Calculated properties

ordered K0.5Na0.5MnF3 in Cm was studied in r²SCAN+U, where its nearest neighbours (Mn–F) equals 2.10 Å, its nearest neighbours (Na–F) equals 2.36 Å and its nearest neighbours (K–F) equals 2.55 Å. lithium zinc nitride in F-43m (on the r2SCAN structure) was studied in G0W0 from r²SCAN, where its calculated band gap equals 2.06 eV. Experiment gives LiZnN (F-43m) a band gap of 1.91 eV (at an unstated temperature). The (010) surface of Ag3NbSe2S2 in Cmm2 (ending in half a plane of Ag over S, from the bulk band edges) was studied in HSE06, where its surface ionization energy equals 5.20 eV. Within r2SCAN, Ag13Al5 in Pm is found to have an electrons per atom (filled shells, Ag 4d) of 9.8, a band centre from the Fermi level (filled shells, Ag 4d) of -5.37 eV, an electrons per atom (filled shells, Al 3p) of 2.6 and a band centre from the Fermi level (filled shells, Al 3p) of -3.75 eV. Within r²SCAN+rVV10, K2GeSe2S in P-1 is found to have an energy above hull of 0.0 meV/atom, a cohesive energy of 3.44 eV/atom and a density of 3.16 g/cm³. Rb2ReH9 in P-62m was studied in r2SCAN, where its elastic constant (C11) equals 28.0 GPa, its elastic constant (C12) equals 14.5 GPa, its elastic constant (C13) equals 11.8 GPa, its elastic constant (C33) equals 25.0 GPa and its elastic constant (C44) equals 8.1 GPa. Sr4AsNTe in Cmcm was studied in r²SCAN and r²SCAN+rVV10 (remark: has imaginary modes), where its electronic permittivity equals 6.79, its refractive index equals 2.61, its birefringence equals 0.085, its reflectance below the gap equals 0.198, its electronic polarisability equals 32.4 Å³ per formula unit and its highest polar longitudinal frequency equals 410 cm-1. Within HSE06, interstitial N in amorphous HfAl2O5 (mean over sites) (remark: this method missed its lab check; a learned potential made the glass) is found to have a vertical level above valence band (charge -1 to 0) of 0.66 eV, a vertical level below conduction band (charge -1 to 0) of 5.07 eV, a vertical level above valence band (charge -2 to -1) of 0.53 eV, a vertical level below conduction band (charge -2 to -1) of 5.20 eV, a vertical level above valence band (charge -2 to -3) of 4.55 eV and a vertical level below conduction band (charge -2 to -3) of 1.18 eV. Within SevenNet-l3i5+D3(BJ) (machine-learned potential), SrSn2N2 in R-3m (remark: doubtful: it relaxed to a cell whose proportions differ from the given one's by over 8%) is found to have a volume of 17.7 Å³/atom. RbCeSn2Br8 in P-1 was studied in r²SCAN+U shifted to the HSE06 gap, where its onset of direct absorption at 1 per μm equals 4.38 eV, its calculated onset above band gap equals 0.71 eV, its onset of direct absorption at 10 per μm equals 5.19 eV, its direct absorption at 589 nm equals 0.00 per μm and its efficiency of an ideal solar cell 0.5 μm thick by direct absorption equals 0.0 %. Within HSE06, amorphous germanium-arsenic-selenium (18 at.% Ge, 41 at.% As and 41 at.% Se) (remark: a learned potential made the glass) is found to have a calculated gap without tail states of 1.98 eV. Within r2SCAN, Ba2Zn3 in Cmcm is found to have a calculated band gap of 0.00 eV. Within r2SCAN, Ta6NbMo2 in C2/m is found to have a field gradient Vzz (Nb) of 3.45 ×10²¹ V/m², a field gradient's asymmetry (Nb) of 0.76, a quadrupole coupling size (Nb) of 26.7 MHz, a highest NQR line (Nb) of 4.23 MHz, a field gradient Vzz (Mo) of -2.68 ×10²¹ V/m² and a field gradient's asymmetry (Mo) of 0.24. Within r2SCAN, CaLaON in R3m is found to have a field gradient Vzz (Ca) of 0.57 ×10²¹ V/m², a field gradient's asymmetry (Ca) of 0.00, a quadrupole coupling size (Ca) of 0.559 MHz, a highest NQR line (Ca) of 0.120 MHz, a field gradient Vzz (La) of 3.36 ×10²¹ V/m² and a field gradient's asymmetry (La) of 0.00. Ba2VO4 in Pnma was studied in r²SCAN+U, where its effective density of valence states at 300 K equals 1.3e+21 per cm³ and its distance to the next valence band of its spin equals 0.00 eV. Sr5Rh14B10 in Fmmm was studied in r2SCAN, where its interband ε2 (3 eV) equals 11 and its interband ε2 (5 eV) equals 7.2. Within r2SCAN, ZrCuPdAl in F-43m is found to have a density of 7.568 g/cm³, a mean distance to the nearest neighbour of 2.738 Å, a lattice constant a of 6.324 Å and a mean distance from the Cu site to its 12 nearest neighbours of 2.880 Å. AcGaSe3 in C2/m was studied in HSE06, where its calculated least direct gap equals 2.29 eV, its calculated band gap with spin-orbit coupling equals 2.10 eV and its calculated least direct gap with spin-orbit coupling equals 2.10 eV. Within r²SCAN+U, In2NpBr6 in P2_1/c is found to have a mean Bader charge (In) of 0.77 e, a mean Bader charge (Np) of 2.15 e and a mean Bader charge (Br) of -0.62 e. Within r²SCAN with HSE06 band edges, interstitial Si in BaSi(PO4)2 in C2/m is found to have a unpaired electrons (charge +4) of 0.00, a unpaired electrons (charge +2) of 0.00, a unpaired electrons (charge 0) of 0.00, a unpaired electrons (charge -1) of 1 and a unpaired electrons (charge -2) of 0.00. CaPd5 in P6/mmm was studied in r2SCAN, where its interband ε2 (0.5 eV) equals 38, its interband ε2 (0.75 eV) equals 37, its interband ε2 (1 eV) equals 50, its interband ε2 (1.25 eV) equals 41, its interband ε2 (1.5 eV) equals 27 and its interband ε2 (2 eV) equals 16. Within HSE06, RbBiO2 in C2/c is found to have a calculated band gap of 3.07 eV. Rb2BaCr2O8 in R-3m was studied in r2SCAN, where its bulk over shear modulus equals 2.29, its longitudinal sound speed equals 3.92 km/s, its transverse sound speed equals 2.06 km/s, its mean sound speed equals 2.30 km/s, its Debye temperature equals 269 K and its minimum lattice thermal conductivity equals 0.69 W/(m K). Ca10InNb5O24 in P1 was studied in r2SCAN, where its formation energy equals -3.15 eV/atom. Within r2SCAN, the (110) facet of TaRh2Al in P4/mmm (10.2 Å film) is found to have a surface energy of 2.54 J/m2. Within r²SCAN+SOC, Ca4Cu8GaGeAs6 in I-42m is found to have a calculated band gap of 0.00 eV. Within r2SCAN, SrCuGa2 in Cmcm (remark: metallic, and in good metals electrons carry most of the heat) is found to have a bulk over shear modulus of 1.90, a longitudinal sound speed of 4.08 km/s, a transverse sound speed of 2.27 km/s, a mean sound speed of 2.53 km/s, a Debye temperature of 273 K and a minimum lattice thermal conductivity of 0.63 W/(m K). Within r²SCAN+rVV10, the (0001) surface of Ba2PtIn2As3 in P-6m2 is found to have a work function of 4.53 eV. Within r²SCAN+rVV10, FrCuCmS3 in Cmcm is found to have a calculated band gap with spin-orbit coupling of 0.00 eV. WNi in Pmma was studied in PBEsol, where its density equals 15.60 g/cm³, its mean distance to the nearest neighbour equals 2.585 Å, its lattice constant a equals 4.252 Å, its lattice constant b equals 2.631 Å, its lattice constant c equals 4.615 Å and its mean distance from the Ni site to its 12 nearest neighbours equals 2.625 Å. Within HSE06, Ag2CdSBr2 in Cmc2_1 is found to have a calculated least direct gap of 2.26 eV and a calculated band gap with spin-orbit coupling of 2.16 eV. YZrW4 in F-43m was studied in r2SCAN, where its shear modulus equals 70.2 GPa, its Young's modulus equals 188 GPa, its Poisson ratio equals 0.34, its density equals 13.2 g/cm³, its hydrostatic bulk modulus equals 197 GPa and its universal anisotropy index equals 0.11.